At the DFT (PBEsol) level, BaIn2O4 (P21/m) shows an ε(0) of 13.5.
According to HSE06 hybrid DFT, C2H6N8O5 (P-1) has a computed band-gap energy of 4.91 eV.
According to HSE06 hybrid DFT, Rb2MnCl2F4 (I4/mmm) has a computed band-gap energy of 3.20 eV.
At the r2SCAN meta-GGA level, TiNb14In (P4/mmm) shows a modulus of rigidity (G) of 38.8 GPa, a modulus of elasticity in tension of 108 GPa, a lateral contraction ratio ν of 0.39, a volumetric mass density of 8.36 g/cc, a B of 165 GPa and an A^U of 0.46.
According to r2SCAN+rVV10, Hg2AuInS4 (I-42m) has a per-atom electron population of the occupied Hg(5d) states of 9.9, an occupied Hg 5d band centre relative to EF of -6.97 eV, a per-atom electron population of the occupied Au(5d) states of 9.7, an occupied Au 5d band centre relative to EF of -3.01 eV, a per-atom electron population of the occupied In(5s) states of 1.0 and an occupied In 5s band centre relative to EF of -7.27 eV.
According to r2SCAN with spin–orbit coupling, n-type carriers in SrGeWO6 (P312) has a Seebeck coefficient S at T = 600 K and doping concentration 1e+18 cm⁻³ of -608 μV K⁻¹, a Seebeck coefficient S at T = 600 K and doping concentration 1e+19 cm⁻³ of -411 μV K⁻¹, a Seebeck coefficient S at T = 600 K and doping concentration 1e+20 cm⁻³ of -221 μV K⁻¹ and a Seebeck coefficient S at T = 600 K and doping concentration 1e+21 cm⁻³ of -67 μV K⁻¹.
At the r2SCAN meta-GGA level, ZrTi2Ni4P4 (Pm) shows a plasma energy ħω_p of 1.08 eV, an RMS Fermi velocity of 1.84 ×10⁵ m/s, a product of electrical resistivity ρ and carrier mean free path λ of 87.2 ×10⁻¹⁶ Ω m², a lowest free-carrier plasma energy of 0.90 eV, a Drude plasma energy (maximum over directions) of 1.23 eV and a ρ0λ along the best axis of 71.1 ×10⁻¹⁶ Ω m².
According to r2SCAN meta-GGA, Au5Zn2 (C2/c) (remark: metallic, and in good metals electrons carry most of the heat) has a ratio of bulk to shear moduli (K/G) of 6.04, a P-wave velocity VP of 3.13 km s⁻¹, a transverse elastic wave velocity vt of 1.15 km s⁻¹, a Debye velocity of 1.31 km s⁻¹, a ΘD of 153 K and a minimum lattice thermal conductivity κ_min of 0.46 W m⁻¹ K⁻¹.
At the r2SCAN+SOC level, Sr2AuGa4Ge3 (P-4m2) shows a mean density of states in a window of roughly ±0.4 eV centred on EF of 0.287 states/eV per atom.
According to r2SCAN+rVV10, CuPd(110) on Al2O3(100) (β-gallia structure) (remark: this method failed a lab check: a work of adhesion's change between two substrates) has an interfacial work of separation of 0.790 J/m^2, a W_adh (upper limit 2 × metal surface energy) of 0.795 J/m^2 and a Young's contact angle of 126 degrees.
At the r2SCAN with spin–orbit coupling level, holes in Sr(OH)Cl (P63mc) (remark: The holes are so heavy that they may hop rather than move in bands, which the calculation assumes) shows a Seebeck coefficient S at T = 600 K and doping concentration 1e+18 cm⁻³ of 927 μV K⁻¹, a Seebeck coefficient S at T = 600 K and doping concentration 1e+19 cm⁻³ of 729 μV K⁻¹, a Seebeck coefficient S at T = 600 K and doping concentration 1e+20 cm⁻³ of 530 μV K⁻¹ and a Seebeck coefficient S at T = 600 K and doping concentration 1e+21 cm⁻³ of 332 μV K⁻¹.
At the r2SCAN shifted to the HSE06 gap level, BaZn2V2O8 (R-3) shows a long-wavelength index of refraction of 2.04, an electronic dielectric constant of 4.16, an index of refraction at 589 nm of 2.09, an optical anisotropy Δn in the long-wavelength limit of 0.024, a 589 nm birefringence of 0.023 and an Abbe number (νd) of 28.
According to SevenNet-0 (machine-learned potential), AuInTe4 (C2/m) (remark: without LO-TO splitting) has an ω_max(Γ) of 154 1/cm.
At the r2SCAN with spin–orbit coupling level, aluminium vanadate (C2221) shows a VB spin splitting of 0.00 meV and a magnitude of the conduction-band spin splitting of 0.00 meV.
At the r2SCAN+rVV10 level, RbNiUTe3 (P21/m) shows an absolute value of eQV_zz/h at the nickel nucleus of 26.0 MHz and a highest Ni NQR frequency of 14.4 MHz.
As measured, U3O8(OH)2 (P-1) has a volume of 14.16 Å³/atom (diffraction). According to the RPA on the volume (on r2SCAN's orbitals), U3O8(OH)2 (P-1) has a V_RPA of 14.21 Å^3/atom.
According to HSE06 hybrid DFT, P replacing O (P_{O}) (site 1 of 3) in Mg5ZnO6 (R32) (site fraction 1/24) (remark: doubtful) has a computed largest Eg near the Fermi energy of 1.557 eV.
According to r2SCAN+U+rVV10, RbNiI3 (P63/mmc) has a hull distance of 26 meV atom⁻¹, a volumetric mass density of 4.88 g/cc and a DFT+SOC formation energy of -0.813 eV atom⁻¹.
At the PBEsol+D3(BJ) level, SrHg2As2 (R-3m) (remark: doubtful: it includes the strain energy of another functional's geometry) shows a formation energy from the elements of -0.32 eV atom⁻¹.
According to r2SCAN meta-GGA, IrP2O7 (P-1) (at 600 kelvin) has a phononic part of the thermal conductivity for heat flow along the crystallographic a axis of 3.8 W m⁻¹ K⁻¹, a κ_lat (b axis) of 3.3 W m⁻¹ K⁻¹ and a lattice thermal conductivity κl in the c direction of 3.1 W m⁻¹ K⁻¹.
At the r2SCAN meta-GGA level, YPt2In7 (I4/mmm) shows a spectral reflectance R(λ) at 450 nm of 67 %, a spectral reflectance R(λ) at 550 nm of 62 %, a spectral reflectance R(λ) at 633 nm of 60 % and a spectral reflectance R(λ) at 650 nm of 60 %.
At the r2SCAN with HSE06 band edges level, a missing F atom (v_{F}) in KSrF3 (Pmmn) (2b site (0.25, 0.75, 0.09), under growth conditions most favorable to the defect) (remark: By its imaginary polar vibration the perfect crystal would distort at 0 K, and these numbers are for the undistorted form) shows an E_form (EF at midgap) of -2.09 eV.
At the HSE06 with spin–orbit coupling level, n-type carriers in rubidium tetraphenylborate (I-42m) shows a maximum PF/τ at 300 K of 6.4 ×10¹⁰ W/(m K² s), a maximum PF/τ at 600 K of 7.8 ×10¹⁰ W/(m K² s) and a maximum PF/τ at 900 K of 7.9 ×10¹⁰ W/(m K² s).
At the r2SCAN+rVV10 level, PuH2Cl6 (C2/c) shows a Js of 0.21 T.
According to r2SCAN+U, KTlPuBr6 (P-31c) has an average Bader volume of K of 22.7 Å³, an average Bader volume of Tl of 34.6 Å³, an average Bader volume of Pu of 19.3 Å³ and an average Bader volume of Br of 43.3 Å³.
At the r2SCAN meta-GGA level, MgNiPdZn (I-4m2) shows an unscreened plasma energy of the conduction electrons of 6.43 eV, a minimum unscreened plasma energy over polarizations of 5.44 eV, a position of the lowest plasmon resonance of 11.25 eV, a −ε1/ε2 at 633 nm of 0.45, a solar absorptance at zero transmittance of 33 % and a visible light transmittance of a 10 nm film of 29 %.
According to HSEsol+SOC, SnF4 (I41md) has a computed minimum direct band gap of 5.302 eV.
At the r2SCAN meta-GGA level, Ti6GaAl (P-6m2) shows a CIE 1976 lightness of 80, a CIELAB red-green coordinate a* of 1, a CIE b* of 2 and a CIE 1976 a,b chroma of 2.
At the HSE06 with spin–orbit coupling level, holes in monazite-type bismuth(III) phosphate shows a Seebeck coefficient S at T = 600 K and doping concentration 1e+18 cm⁻³ of 770 μV K⁻¹, a Seebeck coefficient S at T = 600 K and doping concentration 1e+19 cm⁻³ of 571 μV K⁻¹, a Seebeck coefficient S at T = 600 K and doping concentration 1e+20 cm⁻³ of 375 μV K⁻¹ and a Seebeck coefficient S at T = 600 K and doping concentration 1e+21 cm⁻³ of 192 μV K⁻¹.
At the r2SCAN and r2SCAN+rVV10 level, Rb2Ga2P2S9 (Pmn21) (remark: signs depend on the cell's orientation) shows a r51^el of 1.65 pm/V, a r33^el of -2.36 pm/V, a r13^el of 1.63 pm/V, a r42^el of -0.89 pm/V and a r23^el of -0.91 pm/V.
At the r2SCAN meta-GGA level, InGa2 (Imma) shows an indium electric field gradient (Vzz) of 2.43 ×10²¹ V/m², a ηQ(In) of 0.64, an absolute value of eQV_zz/h at the indium nucleus of 45.4 MHz, a highest In NQR frequency of 7.31 MHz, a gallium electric field gradient (Vzz) of 4.47 ×10²¹ V/m² and a ηQ(Ga) of 0.75.
At the r2SCAN meta-GGA level, PdV2S4 (P-1) shows a maximum sphere-projected spin moment of 1.51 μB.